DFT results

At the r²SCAN+rVV10 level, C14H9CuN6S in Ama2 shows an electron mass (along a) of 3.3 m_e, an electron mass (along b) of 3.4 m_e and an electron mass (along c) of 3.8 m_e.

According to HSE06 hybrid DFT, a (110)-oriented TaZrHf₂Si₂ surface in Fmm2 (4.5 Å thick film) (remark: doubtful: it includes the strain energy of another functional's geometry) has a surface energy of 2.3 J/m2.

At the rSCAN level, IrV₂Ti in F4̄3m (remark: doubtful: it includes the strain energy of another functional's geometry) shows a formation energy of -0.5 eV/atom.

According to DFT (PBEsol), the Cd_Ag defect (3-fold site) in Ag₄TeO₄S in P2₁3 (1 out of 16) has a substitution energy of -0.4 eV.

Measurements on BaO (Fm-3m) find a density of 6.09 g/cm³ (halite, calculated from molar volume) and a cohesive energy of 235 kcal/mol. At the r2SCAN meta-GGA level, rock salt BaO in Fm3̄m shows a density of 5.98 g/cm³, an energy above competing phases of -511 meV/atom and a cohesive energy of 5.20 eV/atom.

At the r2SCAN meta-GGA level, Al₂YN₃ in Cmc2₁ shows a rms displacement along one axis at 0 K (Y) of 0.037 Å, a rms displacement along one axis at 0 K (Al) of 0.042 Å and a rms displacement along one axis at 0 K (N) of 0.052 Å.

According to r²SCAN shifted to the HSE06 gap, ZnCrPuO6 in P-31c has a refractive index at 589 nm (across c) of 2.99 and a refractive index at 589 nm (along c) of 2.24.

At the PET-OMat-S (machine-learned potential) level, Zn₇HgS₄Se₄ in P3m1 shows a formation energy of -0.7 eV/atom.

According to r2SCAN meta-GGA, AuPtCuCa₆ in P312 has a density of 3.914 g/cm³, a mean distance to the nearest neighbour of 2.859 Å, a lattice constant a of 7.125 Å, a lattice constant c of 6.718 Å, a mean distance from Pt to its 6 nearest neighbours of 2.838 Å and a mean distance from Cu to its 6 nearest neighbours of 2.903 Å.

According to HSE06 hybrid DFT, the Ag_Si defect in melt-quenched amorphous Si₃N₄ (remark: this method missed its lab check in oxides; a learned potential made the glass; only 3 of 6 sites gave a value) has a standard deviation over sites of the vertical level above valence band (charge -1 to 0) of 0.09 eV and a standard deviation over sites of the vertical level above valence band (charge -2 to -1) of 0.04 eV.

According to r²SCAN+rVV10, SnHo₂I₂ in R3̄m has a volume of 34 Å³/atom.

According to r2SCAN meta-GGA, N migration by the interstitial mechanism in La2O3 (hexagonal, charge +3) (remark: this method missed its lab check) has a migration barrier (within the (0 0 1) plane) of 0.56 eV.

According to HSEsol, VMoPt8 in P4/m has a calculated band gap of 0.0 eV.

At the HSE06+SOC level, holes in the valence band of Mo₂La₂O₉ in P1 shows a Seebeck coefficient at 900 K (doping 1e+18 per cm³) of 756 μV/K, a Seebeck coefficient at 900 K (doping 1e+19 per cm³) of 558 μV/K, a Seebeck coefficient at 900 K (doping 1e+20 per cm³) of 359 μV/K and a Seebeck coefficient at 900 K (doping 1e+21 per cm³) of 158 μV/K.

At the r2SCAN meta-GGA level, Y₃BaF₁₁ in P1̄ shows a hole mass (at 13° from a) of 31 m_e.

According to r²SCAN+rVV10, C₁₆H₁₇NSi in P2₁/m has a field gradient Vzz (N) of -9.15 ×10²¹ V/m², a field gradient's asymmetry (N) of 0.25, a quadrupole coupling size (N) of 4.52 MHz, a highest NQR line (N) of 3.67 MHz, a field gradient Vzz (Si) of -1.43 ×10²¹ V/m² and a field gradient's asymmetry (Si) of 0.95.

At the r2SCAN meta-GGA level, CaSnC₂O₆ in R3̄ shows a bulk modulus of 77 GPa.

According to r2SCAN meta-GGA, Pt₃V₂ in I4/mmm has a states at Fermi level with spin-orbit coupling of 0.63 per eV per atom and a cohesive energy with spin-orbit coupling of 5.54 eV/atom.

According to r2SCAN meta-GGA, laurionite (PbOHCl) has a rms displacement at 298 K (H, a) of 0.218 Å, a rms displacement at 298 K (H, b) of 0.307 Å, a rms displacement at 298 K (H, c) of 0.183 Å, a rms displacement at 298 K (Cl, a) of 0.145 Å, a rms displacement at 298 K (Cl, b) of 0.159 Å and a rms displacement at 298 K (Cl, c) of 0.159 Å.

According to HSE06 hybrid DFT, TaLaSr₂O₆ in R3̄ has a calculated smallest direct gap of 5.468 eV, a shear modulus (Hill average) of 52.02 GPa, a Young's modulus (Hill average) of 137.8 GPa, an elastic constant C11 of 234.5 GPa, an elastic constant C12 of 110.9 GPa and an elastic constant C13 of 76.02 GPa.

According to r²SCAN+rVV10, a (0001)-oriented Bi₂PoSe₂ surface in R3̄m has a surface energy of 0.2 J/m2.

According to DFT-LDA, InGa4Sb2P3 in Cm (remark: doubtful: it includes the strain energy of another functional's geometry) has an energy of mixing from InGa4Sb5 and InGa4P5 in the Imm2 structure of 40.47 meV/atom.

As measured, RbScO2 (P63/mmc) has a volume of 14.63 Å³/atom (diffraction). At the r2SCAN meta-GGA level, RbScO2 in P63/mmc shows a volume of 15 Å³/atom.

According to r2SCAN meta-GGA, Cu₂EuCaSb₂ in P3̄m1 has a mean interband ε2 from 800 to 2500 nm of 4.5.

At the r²SCAN+rVV10 level, RhSrBaGe in R3m shows a bulk modulus of 25 GPa.

At the HSE06 hybrid DFT level, PtRh₅ in P4/mmm shows a lowest optical phonon at the zone centre (negative if imaginary) of 83.40 cm⁻¹.

At the r²SCAN+rVV10 level, CuAsO₂ in Pbcm shows a bulk modulus of 30 GPa.

At the MS2 level, InAl₂AsBi₂ in P3m1 shows a density of states within about 0.2 eV of the Fermi level of 0.061 states/eV per atom.

At the r²SCAN+rVV10 level, C36H30N4 in P-1 shows a distance to the next valence band of 0.46 eV.

According to HSE06 hybrid DFT, Zn₂Na₂AsP in P4̄m2 has a calculated band gap of 1.0 eV.

In the lab, CrLaO3 (Pnma) shows a bulk modulus of 188 GPa (high-pressure neutron powder diffraction at room temperature). According to r²SCAN+U, cubic CrLaO₃ has a bulk modulus of 202 GPa.

According to vdW-DF-cx, BiLuSi₂O₇ in C2 has a volume of 13 Å³/atom.